Calculated properties

Task: estimate the r²SCAN+rVV10 result for tetragonal Bi4Cs3In4 (space group I4/mmm, no. 139).
Answer: mass per unit volume 6.41 g/cc, energy of cohesion 2.48 eV atom⁻¹ and DOS at the Fermi level 0.25 per eV per atom

Q: What does PBE give for tetragonal F6FeLiMg (space group P42nm, no. 102)?
A: The mass per unit volume is 3.26 g/cc, the energy above the lowest-energy combination of other phases is 10 meV/atom and the energy of cohesion is 4.47 eV atom⁻¹.

Task: estimate the r²SCAN result for rhombohedral Cd2LaO6Sb (space group R3, no. 146).
Answer: mass per unit volume 7.15 g/cc, energy above the lowest-energy combination of other phases 55 meV/atom and energy of cohesion 4.60 eV atom⁻¹

Task: estimate the PET-OMAD-S+D3(BJ) (machine-learned potential) result for rhombohedral AsSb3Sc4Se8Te4 (space group R3m, no. 160).
Answer: polycrystalline shear modulus in the Voigt-Reuss-Hill approximation 32.71 GPa, Young's modulus E in the Hill approximation 81.39 GPa, single-crystal elastic constant C11 91.15 GPa, single-crystal elastic constant C12 26.26 GPa, single-crystal elastic constant C13 37.94 GPa and single-crystal elastic constant C33 91.44 GPa

Task: estimate the MACE-MPA-0 (machine-learned potential) result for cubic AlLiSi (space group F-43m, no. 216) (+1% biaxial strain parallel to (110)).
Answer: volume per atom 17.5 Å3/atom
In the lab, unstrained AlLiSi (F-43m) shows a volume of 17.38 Å³/atom (diffraction).

Q: What does PBEsol give for SnGeSSe (space group R3m) (-1.5% biaxial strain in the (0001) plane)?
A: The polycrystalline shear modulus in the Voigt-Reuss-Hill approximation is 32.22 GPa, the Young's modulus E in the Hill approximation is 79.56 GPa, the single-crystal elastic constant C11 is 107.3 GPa, the single-crystal elastic constant C12 is 26.20 GPa, the single-crystal elastic constant C13 is 35.19 GPa and the single-crystal elastic constant C33 is 57.47 GPa.

Task: estimate the r²SCAN result for orthorhombic PRuU (space group Pnma, no. 62).
Answer: volume per atom 17.1 Å3/atom

Task: estimate the r²SCAN result for Mn6Fe3Se10 (space group C222).
Answer: largest site-resolved magnetic moment 4.23 μ_B, magnetisation μ_0M 0.40 T, magnitude of the spin polarization at the Fermi level 100 % and E(lowest non-FM order) − E(FM) -218 meV per magnetic atom

Q: What does PBEsol give for trigonal AuInPdSb (space group P3m1, no. 156)?
A: The DOS within ~0.2 eV of E_F is 0.349 states/eV per atom, the average electron speed at the Fermi level is 8.458 10⁵ m/s, the polycrystalline shear modulus in the Voigt-Reuss-Hill approximation is 29.78 GPa, the Young's modulus E in the Hill approximation is 81.84 GPa, the single-crystal elastic constant C11 is 133.1 GPa and the single-crystal elastic constant C12 is 100.6 GPa.

Task: estimate the r²SCAN result for BaIr2P2 (space group I4/mmm).
Answer: mass per unit volume 9.70 g/cc, energy above the lowest-energy combination of other phases 28 meV/atom, energy of cohesion 5.59 eV atom⁻¹ and DOS at the Fermi level 0.49 per eV per atom

Q: What does r²SCAN give for orthorhombic Ba2Ge (space group Pnma, no. 62)?
A: The ΔH_f is -0.64 eV atom⁻¹.

Q: What does r²SCAN give for tetragonal Cu2Ru (space group I4/mmm, no. 139)?
A: The mass per unit volume is 10.28 g/cc, the mean nearest-neighbour distance is 2.535 Å, the lattice parameter a is 2.535 Å, the lattice parameter c is 11.47 Å and the ⟨d_NN⟩ (Ru site, 12-fold coordination) is 2.615 Å.

Task: estimate the r²SCAN with the coupling to phonons result for Zr2Al (space group I4/mcm).
Answer: γ (r2SCAN) 9.92 mJ/(mol K²)

Q: What does r²SCAN+rVV10 give for LiYSn (space group P63mc)?
A: The mass per unit volume is 5.16 g/cc, the energy above the lowest-energy combination of other phases is 8 meV/atom, the energy of cohesion is 3.92 eV atom⁻¹ and the DOS at the Fermi level is 0.18 per eV per atom.

Task: estimate the PBE0 result for triclinic O6PScSi (space group P1, no. 1).
Answer: ΔH_f -2.90 eV atom⁻¹

Q: What does r²SCAN give for KAl(SO4)2 (space group P-3m1)?
A: The mass per unit volume is 2.64 g/cc, the energy above the lowest-energy combination of other phases is 37 meV/atom and the energy of cohesion is 4.78 eV atom⁻¹.
As measured, KAl(SO4)2 (P321) has a density of 2.75 g/cm³.